Computed values

Task: estimate the HSE06 result for monoclinic Sr2Bi2O2Se3 [C2/m] ((001) in-plane biaxial strain of -3%).
Answer: volume 23.8 Å³/atom
Experimentally, unstrained Sr2Bi2O2Se3 (P21/c) has a volume of 24.33 Å³/atom (295 K, diffraction).

Q: What does r2SCAN+D3(BJ)-ATM+SOC give for germanium substituting for aluminum (GeAl) in tetragonal Sc9ZrAl2 [P4/mmm] (site fraction 1/4)?
A: The density of states within about 0.4 eV of the Fermi level is 1.264 states/eV per atom.

Q: What does r²SCAN give for rhombohedral SrPtAuIn [R3m]?
A: The resistivity at 300 K is 16.5 μΩ cm.

Task: estimate the r²SCAN result for rhombohedral Au5Sn [R32] (-0.75% [0001] uniaxial strain) (remark: doubtful: the k-mesh, or the interpolation on it, may be too coarse).
Answer: energy relative to the unstrained cell 0.259 meV/atom and uniaxial stress, positive in tension -0.688 GPa

Q: What does r²SCAN give for tetragonal Cu2NiPS4 [I-4]?
A: The shear modulus is 32.2 GPa, the Young's modulus is 86.2 GPa, the Poisson ratio is 0.34, the density is 4.22 g/cm³, the hydrostatic bulk modulus is 87.8 GPa and the universal anisotropy index is 0.22.

Q: What does r²SCAN give for orthorhombic AgAuO2 [Pmna]?
A: The hole mass (along a) is 1.0 m_e, the hole mass (along b) is 1.4 m_e and the hole mass (along c) is 2.8 m_e.

Q: What does r²SCAN give for ZrCr2CP [Cmcm]?
A: The mean Bader basin volume (Zr) is 13.0 Å³, the mean Bader basin volume (Cr) is 10.1 Å³, the mean Bader basin volume (C) is 13.1 Å³ and the mean Bader basin volume (P) is 17.1 Å³.

Task: estimate the r²SCAN result for monoclinic La2NiGe [P21/m].
Answer: interband ε2 (3 eV) 12 and interband ε2 (5 eV) 7.5

Task: estimate the r2SCAN+rVV10 result for GeO2 (110) [P42/mnm] covered by NiAl (110) [Pm-3m] (remark: this method failed a lab check: work of separation).
Answer: work of separation 1.45 J/m²

Q: What does HSE06 + SOC give for trigonal HgGeTe [P3m1]?
A: The undoped conductivity over relaxation time (300 K) is 310 ×10¹⁸ per Ω m s, the undoped conductivity over relaxation time (600 K) is 310 ×10¹⁸ per Ω m s and the undoped conductivity over relaxation time (900 K) is 310 ×10¹⁸ per Ω m s.

Task: estimate the r²SCAN result for KIr(HF2)F4 [P1].
Answer: Curie Weiss temperature 0.23 K

Task: estimate the r2SCAN shifted to the HSE06 gap result for SrMoO3(SeO3) [P-1].
Answer: onset of direct absorption at 1 per μm 3.73 eV, theoretical onset above band gap 0.12 eV, onset of direct absorption at 10 per μm 4.34 eV, direct absorption at 589 nm 0.00 per μm and efficiency of an ideal solar cell 0.5 μm thick by direct absorption 0.4 %